First-principles data

## orthorhombic iron diarsenide (#58), holes
HSE06+SOC results
S (600 K, doping 1e+18 cm⁻³): 609 μV K⁻¹
S (600 K, doping 1e+19 cm⁻³): 413 μV K⁻¹

## Mo0.75Mn0.25Te2 (#194), random solid solution
r2SCAN+rVV10 results
⟨d_NN(Mo–Te)⟩: 2.73 Å
⟨d_NN(Mn–Te)⟩: 2.68 Å

## tetragonal PdB2O4 (#122), N substitutional on O, Wyckoff 16e, x = 0.07, y = 0.66, z = 0.25
r2SCAN with HSE06 band edges results
ZPL (h⁺ capture at q = -1): 2.30 eV
Franck-Condon shift d_FC for capture of a hole by a center of charge -1: 0.49 eV
⟨ħω⟩ (h⁺ capture, initial q = -1): 108 meV
lower bound on the Huang–Rhys factor S for hole capture in charge state -1: 4.6
classical activation barrier to radiationless hole capture at a centre of charge -1: 1.65 eV
peak photon energy emitted if hole capture by the -1 charge state is radiative: 1.81 eV

## monoclinic chromium niobium sulfide (CrNbS5) (#11)
r2SCAN+rVV10 results
u_rms(S) along a at 298 K: 0.091 Å
S rms displacement from equilibrium along b, ⟨u_b²⟩^(1/2), at 298 K: 0.084 Å
rms thermal displacement of S atoms parallel to c at 298 K: 0.091 Å

## monoclinic CuAsO4 (#15)
LAK results
remark: doubtful: it includes the strain energy of another functional's geometry
E_f: -1.06 eV atom⁻¹

## tetragonal Gd4Si2O7Se3 (#141)
r2SCAN results
distance to the convex hull: 0.0 meV/atom
cohesive energy: 6.36 eV atom⁻¹
mass density: 6.83 g/cm3

## fluorite-type PtGa2
r2SCAN results
mean atomic volume: 17.4 A^3/atom
expt.: volume = 17.21 Å³/atom (diffraction)

## La2MgPd3P4 (P-4m2)
r2SCAN results
plasma energy ħω_p: 2.83 eV
RMS Fermi velocity: 4.24 ×10⁵ m/s
resistivity–mean free path product (ρλ): 28.9 ×10⁻¹⁶ Ω m²
lowest plasma frequency ω_p: 2.22 eV
Drude plasma energy (maximum over directions): 3.09 eV
ρλ product along the best axis: 25.0 ×10⁻¹⁶ Ω m²

## cubic Sc3In
r2SCAN results
G-modulus: 43.6 GPa
tensile modulus: 107 GPa
Poisson ratio (ν): 0.23
mass density: 4.48 g/cm3
bulk modulus: 65.7 GPa
universal anisotropy index (5G_V/G_R + K_V/K_R − 6): 0.18
expt.: Sc3In (hexagonal, P63/mmc): density = 4.38 g/cm³

## double perovskite Cs2NaErCl6, electrons in the conduction band
HSE06 results
S (600 K, doping 1e+18 cm⁻³): -734 μV K⁻¹
S (600 K, doping 1e+19 cm⁻³): -536 μV K⁻¹
S (600 K, doping 1e+20 cm⁻³): -340 μV K⁻¹
S (600 K, doping 1e+21 cm⁻³): -158 μV K⁻¹

## AlSiO3 (P-31m), holes
r2SCAN+SOC results
highest power factor normalised by the relaxation time at 300 K with a Seebeck coefficient of magnitude no less than 100 microvolts per K: 6.5 ×10¹⁰ W/(m K² s)

## chalcopyrite magnesium silicon phosphide (#122), P interstitial
HSE06 results
(+/3+) defect level above the top of the valence band: 0.20 eV
(+/3+) defect level below the bottom of the conduction band: 1.80 eV
(0/+) defect level above the top of the valence band: 1.12 eV
(0/+) defect level below the bottom of the conduction band: 0.88 eV
(-/0) defect level above the top of the valence band: 1.28 eV
(-/0) defect level below the bottom of the conduction band: 0.73 eV

## NbMoN (P4/nmm), +2% biaxial strain in the (001) plane
LDA results
calculated bandgap: 0.00 eV

## Hf2ON2 (P1)
r2SCAN shifted to the HSE06 gap results
refractive index for 589 nm light polarised at an angle of 46° to the a-axis: 2.55
real part of the refractive index at 589 nm with the electric field 39° off the b axis: 2.58
refractive index for 589 nm light polarised at an angle of 48° to the a-axis: 2.60

## triclinic ordered Hf0.875Zr0.125N (#2), neutral N vacancy defect (site 1 of 4), 32-atom host supercell, chemical potentials taken from the elemental phases
r2SCAN+D3(BJ)-ATM results
remark: doubtful: it includes the strain energy of another functional's geometry
formation energy: 3.42 eV

## rhombohedral cobalt indium germanide (Co4InGe3) (#146)
r2SCAN results
net magnetization: 0.38 μB per atom

## tetragonal intermetallic Ni2AuZn (100) surface (#119), 5.6-Å-thick slab
PBEsol results
work function: 4.94 eV

## NbGe2 (P6222)
r2SCAN results
temperature derivative of thermal pressure in the a direction at 300 K: 4.2 MPa/K
thermal pressure slope ∂P_th/∂T along b at 300 K: 4.2 MPa/K
c-axis thermal pressure coefficient at 300 K: 4.9 MPa/K

## triclinic Mo2NCl7 (#2)
r2SCAN+U+rVV10 results
average QTAIM charge of Mo: 2.12 e
average QTAIM charge of N: -0.88 e
average QTAIM charge of Cl: -0.48 e

## rhombohedral intermetallic Nb2Fe3Ni (#166), two-up, one-down spin sequence
LDA (VWN) results
remark: doubtful
energy difference E − E(ferromagnetic start): 58.30 meV per Fe atom

## hexagonal titanium sulfide (Ti3S4) (#176)
PBEsol results
net magnetization: 0.00 μB per atom

## orthorhombic Ag2MgTeS4 (#74)
r2SCAN results
S 3p-band center vs. E_F (occupied states): -3.29 eV

## HfSiO4 (I41/amd), F on O's site next to P on Si's site
HSE06 results
remark: some electrons of F_O–P_Si(-6) may be the host's own; F_O–P_Si(-6) may not be converged; the host may rearrange around F_O–P_Si(-6); the host may rearrange around F_O(-1); some electrons of P_Si(-5) may be the host's own; P_Si(-5) may not be converged
complex binding energy for F(O)^- + P(Si)^5- ⇌ (F(O)–P(Si))^6- (positive if bound): 1.39 eV

## tetragonal intermetallic PdZn3 (#139)
r2SCAN results
CIELAB lightness L*: 82
CIELAB red-green coordinate a*: -1
CIELAB yellow-blue coordinate b*: 4
chroma (C*_ab): 4